First-principles data

r2SCAN with HSE06 band edges run on MgZn7O8 (P3m1), interstitial O, in the growth that favours it most (remark: further charges may be stable) finished: defect formation energy of the +1 charge state for EF at the valence band edge = 2.12 eV, defect formation energy of the 0 charge state for EF at the valence band edge = 2.91 eV, defect formation energy of the -1 charge state for EF at the valence band edge = 5.50 eV, defect formation energy of the -2 charge state for EF at the valence band edge = 7.94 eV
r²SCAN run on CuAl2-type Ta₂Ni (I4/mcm) finished: Drude plasma frequency in the a direction = 3.8 eV, plasma energy along the c axis = 4.4 eV
r²SCAN run on Heusler Rh2MnSn (Fm-3m) finished: average volume per atom = 15 Å³ per atom [experimental value: volume = 15.27 Å³/atom (diffraction)]
r2SCAN+rVV10 run on ScPSe2S2 (P-1) finished: compression modulus = 24 GPa
r2SCAN+U run on ZnMnSiO₄ (112̄0) (R3̄) finished: surface IP = 5.5 eV
r²SCAN run on Ti₆ZnIn (Pm3̄) finished: density of states at the Fermi level = 0.55 per eV per atom
r2SCAN+rVV10 run on (GeO₂)₀.₅₄(SiO₂)₀.₂₆(TiO₂)₀.₂ glass (remark: a learned potential made the glass) finished: average Born effective charge of Ge = 3.42 e, average Born effective charge of O = -1.78 e, average Born effective charge of Si = 3.45 e, average Born effective charge of Ti = 4.11 e
r²SCAN run on Y₂ZrIr₂ (Immm) finished: worst-axis ρ0λ = 26.9 ×10⁻¹⁶ Ω m²
r²SCAN run on BaPdSn (P2₁/c) finished: interband imaginary permittivity ε″ at 0.5 eV = 37, interband imaginary permittivity ε″ at 0.75 eV = 33, interband imaginary permittivity ε″ at 1 eV = 30, interband imaginary permittivity ε″ at 1.25 eV = 24, interband imaginary permittivity ε″ at 1.5 eV = 23, interband imaginary permittivity ε″ at 2 eV = 13
r²SCAN run on Y₂AlSn (P2₁/m) finished: unscreened free-carrier plasma energy ħω_p = 3.06 eV, unscreened plasma energy (minimum over polarisation directions) = 1.78 eV, first (lowest) plasmon energy = 13.55 eV, solar-weighted absorptance of an optically thick sample = 53 %, visible transmittance T_vis at a film thickness of 10 nm = 32 %, hyperbolic spectral bandwidth Δ(ħω) = 0.00 eV
r²SCAN run on Ti₂FeCu (Fm3̄m) finished: intraband plasma frequency = 4.72 eV, root-mean-square Fermi velocity = 4.12 ×10⁵ m/s, bulk resistivity × electron mean free path = 9.99 ×10⁻¹⁶ Ω m², degree of transport spin polarisation = -56 %
r²SCAN run on SrAg(SeO3)2 (C2/c) finished: F_vib including zero-point energy at 50 K = 59 meV per atom, F_vib including zero-point energy at 100 K = 56 meV per atom, F_vib including zero-point energy at 200 K = 42 meV per atom, F_vib including zero-point energy at 298 K = 19 meV per atom, F_vib including zero-point energy at 600 K = -87 meV per atom, F_vib including zero-point energy at 1000 K = -283 meV per atom
revPBE run on chalcopyrite MnGeP₂ finished: heat of formation = -0.1 eV atom⁻¹
B3PW91 run on YGe₂TaO₈ (I4̄m2), lanthanum substitutional on yttrium, 1 in 4 finished: calculated widest band gap in the vicinity of the Fermi level = 5.341 eV, calculated HOMO-LUMO energy gap ΔEHL = 5.341 eV
r2SCAN+rVV10 run on Ag2GeTe4 (I-42m) finished: Re εr at 633 nm wavelength = 0.07, imaginary relative permittivity (2nk) at 633 nm = 5.7
r2SCAN+rVV10 run on Mo₅Ge₃(100)/Sr₂Si(100) interface finished: d_min (film–substrate) = 2.52 Å, interface dipole Δ = 2.13 eV
HSE06 + spin-orbit coupling run on Mg₂ZnN₂ (I4/mmm) finished: ratio of electrical conductivity to relaxation time at 900 K without doping = 0.0075 ×10¹⁸ per Ω m s
r²SCAN run on B2 TaRu finished: density of states N(E) averaged over approximately EF ± 0.2 eV = 1.517 states/eV per atom, mean carrier speed at the Fermi energy = 3.352 10⁵ m/s
RPBE run on Zr10C9 (C2/c) finished: Ead of H using RPBE = -0.966 eV
HSE run on Ba₃Sc₂NbO₉ (P3̄m1) finished: calculated energy gap for one spin direction = 4.76 eV
r²SCAN run on Cu₃VO₄ (C2/c) finished: Fröhlich αe = 0.94, large electron polaron binding energy = 34.3 meV, Fröhlich hole–LO-phonon coupling constant α = 0.97, hole Fröhlich polaron binding energy E_pol = 35.3 meV, Fröhlich polaron mass for holes = 1.689 m₀
r2SCAN with HSE06 band edges run on CaTiTeO6 (P312), Te vacancy, in the growth that favours it most finished: defect formation energy of the -4 charge state for EF at the valence band edge = 20.71 eV, defect formation energy of the -5 charge state for EF at the valence band edge = 25.60 eV, defect formation energy of the -6 charge state for EF at the valence band edge = 30.20 eV
HSE run on CsIn₂Cl₃ (Pmc2₁) finished: calculated smallest direct gap = 2.80 eV, calculated band gap including spin-orbit coupling = 2.25 eV
GGA-PBEsol run on Sr₂LaRuO₆ (P1̄) finished: average volume per atom = 14 Å³ per atom